Simulation summary

Crystal & Symmetry & Case & Method & Cell volume per atom [Å^3/atom] & expt. \\
\hline
Ta3Co2 & I4/mmm & - & PBEsol & 14.7 & - \\
GaAgPd$_2$ & P4/mmm & - & r2SCAN & 15.2 & - \\
Zn$_2$CuMg$_3$ & Cmcm & - & r2SCAN & 17.2 & - \\
ZnLiKS$_2$ & I$\bar{4}$m2 & - & r2SCAN & 20.5 & - \\
Mn$_2$B$_2$Al MAB phase & - & - & PET-OMat-S (machine-learned potential) & 9.0 & volume = 9.35 Å³/atom (diffraction) \\
Cs$_2$SeCl$_4$Br$_2$ & I4/mmm & -3% biaxial strain in the (001) plane & PBEsol & 30.3 & - \\
L12 AlNi$_3$ & - & +1% uniaxial strain along [001] & PBEsol & 10.9 & - \\
Ca2SnS4 & Pnma & - & r2SCAN+rVV10 & 26.4 & - \\
Cs$_2$Se$_2$Cl & C2/m & - & r2SCAN+rVV10 & 39.5 & - \\
CdZnSSe & Pmn21 & - & PET-OMAD-S (machine-learned potential) & 23.5 & - \\
SnAu$_2$BaTe$_4$ & I222 & - & rev-vdW-DF2 & 35.2 & - \\
C4H4N2OS & P21/c & - & r2SCAN+rVV10 & 10.5 & volume = 10.84 Å³/atom (100 K, diffraction) \\
CuPt$_2$Mg & Cmmm & - & r2SCAN & 14.3 & - \\
AuCo & P4/nmm & - & PET-OMat-S (machine-learned potential) & 14.5 & - \\
Ga$_2$MnSc$_3$ & Cmmm & - & r2SCAN & 18.9 & - \\
VPN3 & Amm2 & - & r2SCAN & 12.3 & - \\